According to r2SCAN, CsLi2TeBr (No. 107) has a hole mass (harmonic mean over directions) of 1.233 m_e.
According to r2SCAN, HfPdIn (No. 190) has a field gradient Vzz (Hf) of 11.7 ×10²¹ V/m², a field gradient's asymmetry (Hf) of 0.47, a quadrupole coupling size (Hf) of 957 MHz, a highest NQR line (Hf) of 200 MHz, a field gradient Vzz (In) of 6.56 ×10²¹ V/m² and a field gradient's asymmetry (In) of 0.68.
According to r²SCAN+rVV10 with HSE06 band edges, a S interstitial (S_{i}) in hafnium disulfide (HfS2) (No. 166) (in the growth limit that most favours this defect) (remark: further charges may be stable) has a formation energy with Fermi level at valence band top (charge 0) of 1.40 eV and a formation energy with Fermi level at valence band top (charge -2) of 5.01 eV.
At the LDA level, SrRh2SiGe (No. 107) shows a density of states within about 0.2 eV of the Fermi level of 0.316 states/eV per atom.
According to mBJ, SrPb3Se4 (No. 65) (remark: doubtful) has a hole mass (harmonic mean over directions) of 0.176 m_e.
At the r2SCAN level, VSbO5 (110) (No. 15) (top layer O (out of VO), then V (out of VO) and O) shows a surface energy of 0.73 J/m².
At the r2SCAN level, SrAu4Sn (No. 12) shows a permittivity at 633 nm (ε1) of -12 and a permittivity at 633 nm (ε2) of 17.
When Sr3CuPtO6 (C2/c) is measured, the volume is 13.80 Å³/atom (293 K, diffraction). According to r2SCAN, Sr3CuPtO6 (C2/c) has a volume of 13.8 Å³ per atom.
According to r2SCAN, Sb-121 Moessbauer spectrometry of La2Au4SnSb (No. 164) has an isomer shift against InSb (Sb) of -0.27 mm/s, a quadrupole coupling (Sb) of 9.29 mm/s, a field gradient Vzz (Sb) of -21.2 ×10²¹ V/m² and a field gradient's asymmetry (Sb) of 0.00.
According to r²SCAN+rVV10, BGGSe (BaGa2GeSe6) (No. 1) has an isochoric specific heat at 298 K of 0.287 J/(g K).
According to r2SCAN, Ni3Te2Se4 (No. 12) has an elastic constant (C46) of -7.1 GPa.
At the optPBE-vdW level, Ca2CuZn (No. 160) shows a volume of 28.0 Å³ per atom.
At the r²SCAN+U level, VSiO(PO4)2 (P4/ncc) (at 600 K) shows a lattice thermal conductivity within one 100 nm grain (a) of 2.1 W/(m K), a lattice thermal conductivity within one 100 nm grain (b) of 2.1 W/(m K) and a lattice thermal conductivity within one 100 nm grain (c) of 1.9 W/(m K).
At the r²SCAN+rVV10 level, AgInSnSe4 (No. 82) (600 K) shows a frequency below which heat is carried in 100 nm grains (50%) of 27 cm-1 and a frequency below which heat is carried in 100 nm grains (90%) of 56 cm-1.
As measured, AlVTe2O8 (P21/c) has a band gap of 2.9 eV (UV-vis diffuse reflectance). According to HSE06, AlVTe2O8 (No. 14) has a calculated band gap of 3.94 eV.
According to r2SCAN, Fe2NbSn (No. 225) has a shear modulus of 84.4 GPa, a Young's modulus of 214 GPa, a Poisson ratio of 0.27, a density of 8.99 g/cm³, a hydrostatic bulk modulus of 152 GPa and a universal anisotropy index of 0.30.
At the r2SCAN level, a neutral Zr-site vacancy (VZr) in Zr3CN2 (No. 71) (Wyckoff position 2a at (0, 0, 0), Zr-rich limit) shows a defect formation energy of 4.37 eV.
At the r2SCAN level, LaSc5Mg4 (No. 123) shows an energy of formation of -0.01 eV per atom.
At the r2SCAN level, Y3GaC (Pm-3m) shows an interband ε2 (0.5 eV) of 24, an interband ε2 (0.75 eV) of 18, an interband ε2 (1 eV) of 15, an interband ε2 (1.25 eV) of 14, an interband ε2 (1.5 eV) of 16 and an interband ε2 (2 eV) of 16.
At the r²SCAN shifted to the HSE06 gap level, BiOSe (I4/mmm) shows a refractive index at long wavelengths of 3.17, an electronic permittivity of 10.0, a refractive index at 589 nm of 3.25, a birefringence at long wavelengths of 0.228, a birefringence at 589 nm of 0.390 and an onset of direct absorption at 1 per μm of 1.28 eV.
At the r2SCAN level, Ag3F8 (010) (No. 14) shows a surface ionization energy of 9.21 eV.
At the r2SCAN level, Ba8PdPt4 (No. 8) shows a states at the Fermi level per eV per atom of its element (Ba 5d) of 0.54, a states at the Fermi level per eV per atom of its element (Pd 4d) of 0.059 and a states at the Fermi level per eV per atom of its element (Pt 5d) of 0.068.
According to r²SCAN shifted to the HSE06 gap, Ba2ScO3Cl (No. 129) has a refractive index at 589 nm (across c) of 1.93 and a refractive index at 589 nm (along c) of 1.96.
At the r²SCAN+rVV10 level, AlNS2Cl4 (No. 62) shows a quadrupole coupling size (N) of 0.159 MHz and a highest NQR line (N) of 0.142 MHz.
At the r²SCAN+rVV10 level, Rb2KCu2Br7 (No. 139) shows a nearest neighbours (Cu–Br) of 2.53 Å, a nearest neighbours (Rb–Br) of 3.40 Å and a nearest neighbours (K–Br) of 3.50 Å.
According to r²SCAN+rVV10, Ta3SeBr7 (No. 156) has a field gradient Vzz (Ta) of -19.7 ×10²¹ V/m², a field gradient's asymmetry (Ta) of 0.08, a quadrupole coupling size (Ta) of 1511 MHz, a highest NQR line (Ta) of 324 MHz, a field gradient Vzz (Se) of 0.42 ×10²¹ V/m² and a field gradient's asymmetry (Se) of 0.00.
According to r2SCAN, Y2Rh2Au (No. 127) has a states at Fermi level with spin-orbit coupling of 0.56 per eV per atom.
According to r²SCAN+U, LuNi7O12 (No. 204) has a states at the Fermi level per eV per atom of its element (Lu 5d) of 0.014, a states at the Fermi level per eV per atom of its element (Lu 4f) of 0.002, a states at the Fermi level per eV per atom of its element (Ni 3d) of 0.15 and a states at the Fermi level per eV per atom of its element (O 2p) of 0.15.
At the r2SCAN level, MgFeGe (No. 129) shows a resistivity times mean free path along worst axis of 27.4 ×10⁻¹⁶ Ω m² and a spin polarisation of current of 68 %.
According to r2SCAN, magnesium oxide (MgO) (No. 166) has an electron mass (in the ab plane) of 0.38 m_e and an electron mass (along c) of 1.3 m_e.
According to HSE06, the P-F pair (PSi–FO) in sinoite (disilicon dinitride oxide) (remark: shallow levels aren't counted) has a highest stable charge of 2 e.
At the r2SCAN level, Hf3Al2N (P4132) shows a net spin moment (with spin-orbit coupling) of 0.22 μB per formula unit.